DFT results

At the r2SCAN+rVV10 level, F substituting for O (site 4 of 5) in ScAlTiO5 in Cmc21 (1 in 30) shows a net magnetic moment of the simulation cell (spin only) of 1 μB and a largest local magnetic moment (spin contribution) of 0.612 μB.
According to r²SCAN, AlO$_{4}$SiTl in Pnma has a K$_{0}$ of 63 GPa.
According to r²SCAN, Ir-193 Mossbauer data on FeIrO$_{8}$Rh$_{2}$ in Cmmm has a δ$_{IS}$ (Ir, rel. to Ir metal) of -0.19 mm/s.
At the r²SCAN level, LaCu2GaSi in P4/nmm shows a worst-axis resistivity scaling figure of merit ρ$_{0}$ × λ of 17.9 ×10⁻¹⁶ Ω m².
According to HSE, CrNb$_{2}$O$_{6}$ in P4$_{2}$/mnm has a size of the largest magnetic moment inside any chromium atomic sphere of 2.49 μB and a size of the largest magnetic moment inside any niobium atomic sphere of 0.24 μB.
According to r²SCAN, Sc3Zn2Si3 in Cmcm has a ħω_p (intraband, unscreened) of 2.79 eV, a lowest principal unscreened plasma frequency of 2.65 eV, a lowest plasmon frequency of 15.89 eV, a solar absorptance α$_{s}$ (opaque) of 46 %, a luminous transmittance of a 10 nm thick film of 23 % and a hyperbolic bandwidth of 0.00 eV.
According to r²SCAN, Ga$_{4}$MgPt$_{3}$Sr$_{2}$ in P-4m2 has a formation energy from the elements of -0.80 eV per atom.
According to r²SCAN, Ba$_{2}$CuN$_{2}$ in I4/mmm has a ħω_p (intraband, unscreened) of 2.04 eV, a lowest principal unscreened plasma frequency of 0.19 eV, a lowest plasmon frequency of 1.18 eV, a spectral width of the transmission window above the plasmon of 0.66 eV, a solar absorptance α$_{s}$ (opaque) of 70 % and a luminous transmittance of a 10 nm thick film of 77 %.
At the r²SCAN level, Al$_{8}$Ni$_{6}$Zn(10-10) surface in R-3 (Al8Ni6Zn termination above Al8Ni6Zn) shows a perpendicular relaxation of the outermost nickel atoms away from the slab's central plane of -0.08 angstrom and a perpendicular relaxation of the outermost zinc atoms away from the slab's central plane of 0.06 angstrom.
At the TASK level, Ba$_{2}$O$_{6}$RhTa in Fm-3m (remark: doubtful) shows an electron effective mass m* of 0.41 m0.
At the r²SCAN level, Ag$_{2}$GeSSe$_{2}$ in Cmc2$_{1}$ shows a modulus of rigidity of 13 GPa and an elastic modulus (E) of 37 GPa.
At the r²SCAN level, Ba5Ga3 in I4/mcm shows a ρ of 4.58 g/cm3.
According to optB88-vdW, Cu$_{3}$S$_{2}$SeTaTe in Cm has a computed band gap of 1.46 eV.
According to r2SCAN+U, O3-CoNaO$_{2}$ in R-3m has a modulus of the cobalt nuclear quadrupole coupling e²Qq/h of 7.23 MHz, a frequency of the uppermost Co NQR line of 1.55 MHz, an O-site V$_{zz}$ of -3.07 ×10²¹ V/m², an O-site field-gradient asymmetry parameter of 0.00, a modulus of the oxygen nuclear quadrupole coupling e²Qq/h of 1.90 MHz and a frequency of the uppermost O NQR line of 0.570 MHz.
According to r²SCAN, HfTi$_{2}$Zn$_{3}$ in P-3m1 has an imaginary part of the interband dielectric function at 0.5 eV of 50, an imaginary part of the interband dielectric function at 0.75 eV of 38, an imaginary part of the interband dielectric function at 1 eV of 30, an imaginary part of the interband dielectric function at 1.25 eV of 25, an imaginary part of the interband dielectric function at 1.5 eV of 31 and an imaginary part of the interband dielectric function at 2 eV of 22.
At the LAK level, Cu$_{2}$S$_{4}$SnZn in Ama2 (remark: doubtful: it includes the strain energy of another functional's geometry) shows a configurational energy (I-42m ordering taken as zero) of 99.31 meV per atom.
At the r²SCAN level, B-O$_{5}$Ta$_{2}$ shows a volume per atom of 12.0 Å³ per atom. In experiments on O5Ta2 (Pmmm), the volume is 12.73 Å³/atom (diffraction).
At the r²SCAN level, RuPd2NiSi4 in Pm (+1% uniaxial strain along [010], other dimensions held) shows an average nearest-neighbour interatomic distance of 2.385 angstrom, a distance from ruthenium to the closest atom in its first coordination shell of 2.431 angstrom and a d$_{max}$ from Ru to its first coordination shell of 2.514 angstrom.
According to r²SCAN, Ag$_{7}$Ge$_{4}$Sr$_{3}$ in C2/m has an average net Bader charge per Sr atom of 1.39 e, an average net Bader charge per Ag atom of -0.30 e and an average net Bader charge per Ge atom of -0.51 e.
According to r²SCAN, B$_{4}$CuO$_{7}$(1 0 0) surface in Cmcm (O termination above B) has a local magnetic moment of the topmost Cu atoms of 0.69 μB.
According to DD-RSH-CAM, a Cr atom occupying a Zr lattice site in F$_{6}$SrZr in Cmme has a (−1/−2) double acceptor level above the valence band of 8.80 eV and a (−1/−2) double acceptor level below the conduction band of 3.78 eV.
According to HSE, GeSc$_{3}$Se$_{2}$ in Immm has a density of states N(E) averaged over approximately E$_{F}$ ± 0.2 eV of 0.254 states/eV per atom, an isotropic shear modulus μ (Hill approximation) of 57.66 GPa, a polycrystalline Young's modulus (Hill) of 141.2 GPa, a Voigt-Reuss-Hill Poisson ratio ν$_{VRH}$ of 0.224, a longitudinal sound speed in the polycrystalline material of 5.732 km s⁻¹ and a speed of sound (shear waves, polycrystal) of 3.419 km s⁻¹.
At the r2SCAN+rVV10 shifted to the HSE06 gap level, Cs$_{2}$NbNiS$_{4}$ in Fddd shows a refractive index n (λ → ∞) of 2.08, an optical permittivity ε$_{opt}$ of 4.34, a real part of the complex refractive index at 589 nm of 2.18, a static electronic birefringence of 0.284, a birefringence at 589 nm of 0.356 and a threshold energy for direct absorption of 1 per micrometer of 2.59 eV.
According to r2SCAN+rVV10 shifted to the HSE06 gap, C$_{14}$H$_{16}$N$_{2}$O in P-1 has a threshold energy for direct absorption of 10 per micrometer of 3.36 eV, a direct absorption coefficient at 589 nm of 0.00 per μm and an ideal PCE at 0.5 μm absorber thickness (direct transitions only) of 2.2 %.